DFT results

| formula | symmetry | case | functional | result | measured |
|---|---|---|---|---|---|
| NiAs-type NiTe | P63/mmc | - | PBEsol | lowest zone-center optical phonon frequency (negative if imaginary) 100.8 cm-1; average linear thermal expansion coefficient at 300 K 13.96 ×10⁻⁶ K⁻¹; linear thermal expansivity normal to the c-axis at 300 K 12.81 ×10⁻⁶ K⁻¹; linear expansion coefficient α∥c at 300 K 16.26 ×10⁻⁶ K⁻¹; mode-averaged Grüneisen parameter at T = 300 K 2.166; isobaric heat capacity Cp at T = 300 K 50.36 J/(mol K) | linear thermal expansion coefficient = 15 10⁻⁶/K (300 K), heat capacity = 12.554 cal/(mol K) (298 K) |
| LiAlSiO4 | I-4 | - | a learned potential, harmonic, at constant volume, on a structure that the potential relaxed and DFT didn't | harmonic phonon heat capacity at 298 K calculated with a machine-learned potential 109.2 J/(mol K) | LiAlSiO4 (β-eucryptite): heat capacity = 113.3 J/(mol K) (298 K) |
| rock-salt rubidium fluoride (RbF) | Fm-3m | - | PBEsol, harmonic | PBEsol first phonon gap edge ratio (upper/lower, 1 if gapless) 1.2; PBEsol zero-point energy 23.4 meV atom⁻¹; harmonic lattice entropy at 298 K from PBEsol phonons 81.2 J/(mol K); constant-volume heat capacity at 298 K (PBEsol, harmonic approximation) 48.2 J/(mol K) | standard entropy = 78 J/(mol K) (298 K), heat capacity = 12.6 cal/(mol K) (298 K) |
| Os2VAl | Fm-3m | - | r2SCAN, harmonic, at constant volume | harmonic phonon specific heat Cph at 298 K using the r2SCAN functional 89.2 J/(mol K) | - |
| magnesium oxide (MgO) | Fm-3m | external pressure of 1.5 GPa | PBE | average linear thermal expansion coefficient at 300 K 10.88 ×10⁻⁶ K⁻¹; mode-averaged Grüneisen parameter at T = 300 K 1.586; isobaric heat capacity Cp at T = 300 K 37.94 J/(mol K); entropy at 298.15 K 27.96 J/(mol K) | MgO (Fm-3m) at ambient pressure: linear thermal expansion coefficient = 13.5 10⁻⁶/K (average), Grüneisen parameter = 1.52 (295 K, from measured expansion), heat capacity = 37.2 J/(mol K) (298 K, microcrystal), standard entropy = 6.4 cal/(mol K) (298 K, low-temperature heat capacity) |
| KAu3S2 | P-3m1 | element: K | r2SCAN, harmonic | ratio of the frequencies just above and just below the lowest phonon gap in r2SCAN (1 for a gapless spectrum) 2.64; zero-point energy (r2SCAN) 24.8 meV atom⁻¹; vib. entropy (298 K, r2SCAN) 288.0 J/(mol K); average vibrational frequency of K (r2SCAN) 54 cm-1; ⟨F⟩_K (r²SCAN) 7 N/m; RMS displacement of K along one axis at 0 K (r2SCAN) 0.0928 Å | - |
| calcium selenide (CaSe) | P63/mmc | - | PET-OMAD-S (machine-learned potential) | entropy at 298.15 K 72.76 J/(mol K) | CaSe (Fm-3m): standard entropy = 67 J/(mol K) (single crystal, 298 K) |
| cubic barium fluoride (BaF2) | - | - | PET-OMAD-S (machine-learned potential) | lowest zone-center optical phonon frequency (negative if imaginary) 174.5 cm-1; average linear thermal expansion coefficient at 300 K 20.82 ×10⁻⁶ K⁻¹; mode-averaged Grüneisen parameter at T = 300 K 1.919; isobaric heat capacity Cp at T = 300 K 72.60 J/(mol K); entropy at 298.15 K 98.97 J/(mol K) | Grüneisen parameter = 1.8 (298 K), heat capacity = 71.21 J/(mol K) (fluorite, 298 K), standard entropy = 96.4 J/(mol K) (298 K) |
| lithium tetrafluoroborate (LiBF4) | I41/a | - | r2SCAN+rVV10, harmonic | ratio of the frequencies just above and just below the lowest phonon gap in r2SCAN (1 for a gapless spectrum) 1.09; zero-point energy (r2SCAN) 84.6 meV atom⁻¹; vib. entropy (298 K, r2SCAN) 112.8 J/(mol K) | - |
| MgHgS2 | P-4m2 | - | PBEsol | lowest zone-center optical phonon frequency (negative if imaginary) 52.91 cm-1; mode-averaged Grüneisen parameter at T = 300 K 0.247; isobaric heat capacity Cp at T = 300 K 90.88 J/(mol K); entropy at 298.15 K 139.36 J/(mol K) | - |
| α-germanium telluride (GeTe) | - | - | PBEsol | entropy at 298.15 K 89.00 J/(mol K) | standard entropy = 89.2 J/(mol K) (298 K) |
| Li4OI2 | I4/mmm | - | PET-MAD, harmonic (on a structure that the potential relaxed and DFT didn't) | edge ratio ν_high/ν_low of the lowest-lying vibrational band gap predicted by an ML potential (1 for a gapless spectrum) 1.23; zero-point energy from a machine-learned potential 45.3 meV atom⁻¹; vibrational entropy at 298 K from a machine-learning potential 203.0 J/(mol K); harmonic phonon heat capacity at 298 K calculated with a machine-learned potential 151.2 J/(mol K) | - |
| strontium zinc silicate (Sr2ZnSi2O7) | P-421m | - | r2SCAN, quasi-harmonic to first order, at constant pressure, with the electrons' part, if any | CP (r²SCAN, T = 300 K) 216 J/(mol K) | - |
| TiTaH4 | I41/amd | element: H | PBEsol, harmonic, at constant volume | constant-volume heat capacity at 298 K (PBEsol, harmonic approximation) 54.6 J/(mol K) | - |
| rock-salt tin arsenide | Fm-3m | - | r2SCAN with the coupling to phonons | Sommerfeld constant γ from r2SCAN 2.25 mJ/(mol K²) | Sommerfeld coefficient = 2.66 mJ/(mol K²) (from 0.4 to 6 K, by thermal relaxation calorimetry, on a crystal) |
| chalcopyrite silver gallium selenide (AgGaSe2) | I-42d | - | PBEsol | lowest zone-center optical phonon frequency (negative if imaginary) 26.04 cm-1; average linear thermal expansion coefficient at 300 K 4.748 ×10⁻⁶ K⁻¹; mode-averaged Grüneisen parameter at T = 300 K 0.528; isobaric heat capacity Cp at T = 300 K 95.44 J/(mol K); entropy at 298.15 K 162.84 J/(mol K) | linear thermal expansion coefficient = 7.1 10⁻⁶/K (300 K), standard entropy = 159.6 J/(mol K) (298 K, EMF) |
| BaPbSn | P3m1 | - | PBEsol, quasi-harmonic to first order, at constant pressure | Cp at 300 K (PBEsol) 75.0 J/(mol K) | - |
| KH4F5 | P422 | - | PBEsol, harmonic, at constant volume | constant-volume heat capacity at 298 K (PBEsol, harmonic approximation) 159 J/(mol K) | - |
| TiRuNiSi2 | I-4m2 | - | PET-OMAD-S (machine-learned potential) | lowest zone-center optical phonon frequency (negative if imaginary) 131.2 cm-1; average linear thermal expansion coefficient at 300 K 8.977 ×10⁻⁶ K⁻¹; mode-averaged Grüneisen parameter at T = 300 K 1.857; isobaric heat capacity Cp at T = 300 K 109.50 J/(mol K); entropy at 298.15 K 130.20 J/(mol K) | - |
| YScPdCu | P4/nmm | - | PBEsol, harmonic | PBEsol first phonon gap edge ratio (upper/lower, 1 if gapless) 1; PBEsol zero-point energy 22.9 meV atom⁻¹; harmonic lattice entropy at 298 K from PBEsol phonons 164.0 J/(mol K) | - |
| gallium selenide (GaSe) | C2/m | - | r2SCAN+rVV10, harmonic, at constant volume | harmonic phonon specific heat Cph at 298 K using the r2SCAN functional 47.0 J/(mol K) | GaSe (phase not stated): heat capacity = 48.6 J/(mol K) (single crystal, 298.15 K, calorimetry) |
| indium(I) iodide (InI) | Cmcm | external pressure of 3 GPa | PET-OMAD-S (machine-learned potential) | lowest zone-center optical phonon frequency (negative if imaginary) 34.80 cm-1; average linear thermal expansion coefficient at 300 K 23.16 ×10⁻⁶ K⁻¹; mode-averaged Grüneisen parameter at T = 300 K 1.891; isobaric heat capacity Cp at T = 300 K 51.28 J/(mol K); entropy at 298.15 K 107.00 J/(mol K) | InI (Cmcm) at ambient pressure: linear thermal expansion coefficient = 66 10⁻⁶/K (along c, 298 to 498 K, X-ray diffraction), heat capacity = 52.7 J/(mol K) (single crystal, 300 K), standard entropy = 124 J/(mol K) |
| AlB2-type TiB2 | P6/mmm | - | PBEsol | lowest zone-center optical phonon frequency (negative if imaginary) 525.4 cm-1; average linear thermal expansion coefficient at 300 K 4.646 ×10⁻⁶ K⁻¹; linear thermal expansivity normal to the c-axis at 300 K 3.498 ×10⁻⁶ K⁻¹; linear expansion coefficient α∥c at 300 K 6.943 ×10⁻⁶ K⁻¹; mode-averaged Grüneisen parameter at T = 300 K 1.277; isobaric heat capacity Cp at T = 300 K 43.71 J/(mol K) | linear thermal expansion coefficient = 8 10⁻⁶/K, linear thermal expansion coefficient = 6.6 10⁻⁶/K (hexagonal, in the basal plane, 298 to 1273 K), linear thermal expansion coefficient = 8.65 10⁻⁶/K (along c, 300 to 1000 K, X-ray diffraction), heat capacity = 10.58 cal/(mol K) (298 K) |
| HfHgZn | P63/mmc | - | PBEsol, harmonic | PBEsol first phonon gap edge ratio (upper/lower, 1 if gapless) 1.17; PBEsol zero-point energy 20.6 meV atom⁻¹; harmonic lattice entropy at 298 K from PBEsol phonons 131.7 J/(mol K) | - |
| Ho3In | Pm-3m | - | PBEsol, quasi-harmonic to first order, at constant pressure | Cp at 300 K (PBEsol) 103.2 J/(mol K) | - |
| ZnBeGe2N4 | Pc | element: Ge | a learned potential, harmonic, at constant volume, on a structure that the potential relaxed and DFT didn't | harmonic phonon heat capacity at 298 K calculated with a machine-learned potential 127.2 J/(mol K) | - |
| CaCd2Ge2 | I4/mmm | element: Ca | PET-MAD, harmonic, at constant volume, on a structure that the potential relaxed and DFT didn't | harmonic phonon heat capacity at 298 K calculated with a machine-learned potential 121.0 J/(mol K) | - |
| rock-salt SnTe | Fm-3m | - | PBEsol | average linear thermal expansion coefficient at 300 K 18.06 ×10⁻⁶ K⁻¹; mode-averaged Grüneisen parameter at T = 300 K 2.055; isobaric heat capacity Cp at T = 300 K 50.84 J/(mol K); entropy at 298.15 K 99.70 J/(mol K) | linear thermal expansion coefficient = 21 10⁻⁶/K (cubic, 270 K), heat capacity = 51.5 J/(mol K) (298.15 K), standard entropy = 101.3 J/(mol K) (298 K) |
| LiYSe2 | R-3m | - | PET-OMAD-S (machine-learned potential) | lowest zone-center optical phonon frequency (negative if imaginary) 127.7 cm-1; average linear thermal expansion coefficient at 300 K 30.21 ×10⁻⁶ K⁻¹; linear thermal expansivity normal to the c-axis at 300 K 26.98 ×10⁻⁶ K⁻¹; linear expansion coefficient α∥c at 300 K 36.69 ×10⁻⁶ K⁻¹; mode-averaged Grüneisen parameter at T = 300 K 2.174; isobaric heat capacity Cp at T = 300 K 100.72 J/(mol K) | - |
| LiZnSiPN4 | I-4 | element: N | a learned potential, harmonic, at constant volume, on a structure that the potential relaxed and DFT didn't | harmonic phonon heat capacity at 298 K calculated with a machine-learned potential 116.8 J/(mol K) | - |
| Heusler MgNi2In | Fm-3m | - | PET-OMAD-S (machine-learned potential) | lowest zone-center optical phonon frequency (negative if imaginary) 132.8 cm-1; average linear thermal expansion coefficient at 300 K 15.79 ×10⁻⁶ K⁻¹; mode-averaged Grüneisen parameter at T = 300 K 1.984; isobaric heat capacity Cp at T = 300 K 96.00 J/(mol K); entropy at 298.15 K 131.68 J/(mol K) | - |
| HeCoF3 | I4/mcm | temperature: 300 | PET-OMat, anharmonic (SCPH), at 300 K, on a structure that the potential relaxed and DFT didn't | equilibrium volume at 300 K (SCPH, MLIP) 11.69 Å³ per atom; SCPH vibrational entropy S_vib at 300 K (MLIP) 129.0 J/(mol K) | - |